Calculated properties

YScGaGe (space group Amm2, #38) by DFT-r2SCAN -> V$_{zz}$ at the Ga nucleus -5.52 ×10²¹ V/m², (V$_{xx}$ − V$_{yy}$)/V$_{zz}$ at the Ga site 0.63, Ga quadrupolar coupling magnitude 22.8 MHz, highest ν$_{NQR}$(Ga) 12.1 MHz, V$_{zz}$ at the Ge nucleus -4.26 ×10²¹ V/m², (V$_{xx}$ − V$_{yy}$)/V$_{zz}$ at the Ge site 0.89
CaPtO$_{3}$ (space group R$\bar{3}$, #148) by DFT-r2SCAN -> energy above the convex hull 76 meV/atom, atomisation energy per atom 4.97 eV per atom, crystallographic density D$_{x}$ 7.38 g/cm3, E$_{form}$ (SOC) -1.737 eV per atom
cubic zinc nitride by DFT-HSE06 -> magnetic moment per atom 0.00 μB per atom
Au$_{2}$AgSn (space group P4/mmm, #123) by MACE-MPA-0 (machine-learned potential) -> V/N 19.9 Å³/atom
Fe$_{8}$C (space group I4/mmm, #139), (211) facet by DFT-r2SCAN -> workfunction 4.02 eV
In$_{3}$SbS$_{6}$ (space group P2$_{1}$/m, #11), holes by r²SCAN+SOC -> Seebeck coefficient α for a doping density of 1e+18/cm³ at 900 K 751 μV K⁻¹, Seebeck coefficient α for a doping density of 1e+19/cm³ at 900 K 553 μV K⁻¹, Seebeck coefficient α for a doping density of 1e+20/cm³ at 900 K 355 μV K⁻¹, Seebeck coefficient α for a doping density of 1e+21/cm³ at 900 K 167 μV K⁻¹
CuTi(PO4)2 (space group P21/m) by r²SCAN+U -> average Cu Bader charge 1.36 e, average Ti Bader charge 2.45 e, average P Bader charge 3.88 e, average O Bader charge -1.45 e
Mo3S4 (space group R-3), at 600 K by DFT-r2SCAN -> cubic anharmonic force as a percentage of the harmonic force at classical thermal displacements 24, four-phonon percentage of the total scattering rate of heat-carrying phonons 3, percentage contribution of tunneling to thermal conductivity 6
trigonal GST by r²SCAN+D4 -> crystallographic density D$_{x}$ 5.99 g/cm3, E$_{hull}$ (compound itself excluded from the hull) 19 meV/atom, density of states at the Fermi level 0.01 per eV per atom [experiment: density 6.35 g/cm³ (trigonal, single crystal, X-ray density)]
ZrTaNb$_{6}$ (space group Amm2, #38) by DFT-r2SCAN -> elastic constant C$_{44}$ 24.0 GPa, elastic constant C$_{55}$ 48.4 GPa, elastic constant C$_{66}$ 13.0 GPa
Zr$_{4}$SnC$_{2}$Se (space group P$\bar{6}$m2, #187), -2.25% biaxial strain in the (0001) plane, other dimensions held by SevenNet-l3i5 (machine-learned potential) -> energy relative to the unstrained structure 18.46 meV/atom, mean in-plane normal stress in the tension-positive convention -7.929 GPa
VWO$_{5}$ (space group C2/c, #15) by HISS -> calculated bandgap 0.00 eV
SrNbO$_{2}$N (strontium niobium oxynitride) (space group Ima2, #46) by DFT-HSE06 -> calculated direct band gap 2.63 eV, calculated energy gap including spin-orbit interaction 2.61 eV [experiment: SrNbO2N (alloy, I4/mcm): band gap 1.9 eV (optical absorption edge); SrNbO2N (phase not stated): band gap 1.8 eV]
tetragonal strontium hafnate, substitutional Mo on the Sr site (MoSr), 1 in 8 by DFT-r2SCAN -> net spin magnetic moment per cell 4 Bohr magnetons, largest atomic spin magnetic moment 2.796 Bohr magnetons
Cu$_{2}$In$_{2}$O$_{5}$ (space group P2$_{1}$2$_{1}$2, #18), start: r²SCAN by spin-polarised G0W0@r²SCAN (with r²SCAN+U's spin-orbit coupling added) -> E$_{g}$ (r²SCAN+G₀W₀+SOC) 1.97 eV, energy separation between spin-up and spin-down conduction band minima from single-shot GW on r2SCAN with SOC 0.00 eV, r2SCAN+G0W0+SOC separation between the conduction band edge and the lowest unoccupied d state 0.69 eV
L12 ScAl3 (space group Pm-3m) by DFT-PBEsol -> V/N 16.9 Å³/atom
Li$_{2}$PdBr$_{6}$ (space group P$\bar{3}$1m, #162) by r²SCAN+rVV10 -> V/N 25.2 Å³/atom
AuCNS (space group Pnnm, #58) by DFT-HSE06 -> m$_{e}$* 0.89 mₑ
TlPuO(AsO$_{4}$) (space group C2/c, #15) by DFT-r2SCAN -> formation energy -2.09 eV per atom
PrZnSn (space group P63/mmc) by DFT-r2SCAN -> bulk modulus 66 GPa
K$_{2}$CuCl$_{2}$F$_{2}$ (space group Cmce, #64) by r²SCAN+U -> V$_{zz}$ at the K nucleus 1.23 ×10²¹ V/m², (V$_{xx}$ − V$_{yy}$)/V$_{zz}$ at the K site 0.00, K quadrupolar coupling magnitude 1.79 MHz, highest ν$_{NQR}$(K) 0.897 MHz, V$_{zz}$ at the Cu nucleus -15.5 ×10²¹ V/m², (V$_{xx}$ − V$_{yy}$)/V$_{zz}$ at the Cu site 0.67
Ni$_{4}$NbWAl$_{6}$ (space group C2/m, #12), on the lattice of Ti4NbWAl6 by DFT-HSE06 (remark: without LO-TO splitting) -> top zone-centre optical mode 344 1/cm
mullite-type Al$_{5}$O$_{6}$(BO$_{3}$) by DFT-HSE06 -> calculated direct band gap 6.83 eV
TiV$_{2}$Mo$_{6}$ (space group P$\bar{3}$1m, #162), (11$\bar{2}$1) facet by DFT-r2SCAN -> E$_{surf}$ 3.15 J/m2